Cs4LiAgBi2 [Amm2], 2 + 2 superlattice by HSE06@PBE → theoretical band gap 1.1 eV
intermetallic PdAu<sub>2</sub> [I4/mmm] by r²SCAN → density ρ 16.67 g/cm^3, energy relative to competing phases 16 meV/atom, cohesive energy (E<sub>coh</sub>) 3.74 eV/atom, density of states at the Fermi level 0.37 per eV per atom
tantalum molybdenum nitride TaMo<sub>2</sub>N<sub>2</sub> [P6<sub>3</sub>/mmc] by r²SCAN → magnetic moment per atom 0.0 μB per atom
AlB2-type YB2 [P6/mmm], -1.5% biaxial strain in the (10-10) plane by GGA-PBEsol → c-axis length 3.764 angstrom, density ρ 5.301 g/cm^3, mean nearest-neighbor separation 2.129 angstrom, minimum first-shell coordination distance d<sub>min</sub> of B 1.866 angstrom, maximum distance from B to its first-shell neighbors 1.914 angstrom, out-of-plane strain normal to (10-10) 0.570 %; vs experiment: unstrained YB2 (AlB2 type, P6/mmm): density = 5.07 g/cm³ (X-ray density); unstrained YB2 (P6/mmm): a = 3.304, c = 3.846 Å (diffraction)